First-principles data

According to DFT-HSE06, YbNp(PO4)2 (space group C2) has a computed band gap of 0.62 eV. At the PBEsol+SOC level, Na2ThP2 (space group P-3m1) shows a computed band gap of 1.31 eV. At the DFT-HSE06 level, D022 NbPd3 (space group I4/mmm) (applied [110]–[001] shear of +5.4%) shows a computed band gap of 0.00 eV. At the DFT (LDA) level, KNO2 (space group Cm) shows a computed band gap of 2.32 eV. According to DFT-HSE06, monoclinic CsSnCl3 (space group P2_1/c) has a computed band gap of 3.61 eV. In experiments on CsSnCl3 (P21/c), the optical gap is 3.33 eV (at room temperature, by UV-visible absorption spectroscopy, on a powder). At the DFT-HSE06 level, ScZrNi2Sb2 (space group I-42d) shows a computed band gap of 0.00 eV. At the DFT-HSE06 level, α-Hg2MoO4 shows a computed band gap of 2.47 eV. According to DFT-HSE06, the (11-20) Na2TiTeO6 surface (space group R-3) (10.8 Å thick) has a computed band gap of 3.79 eV.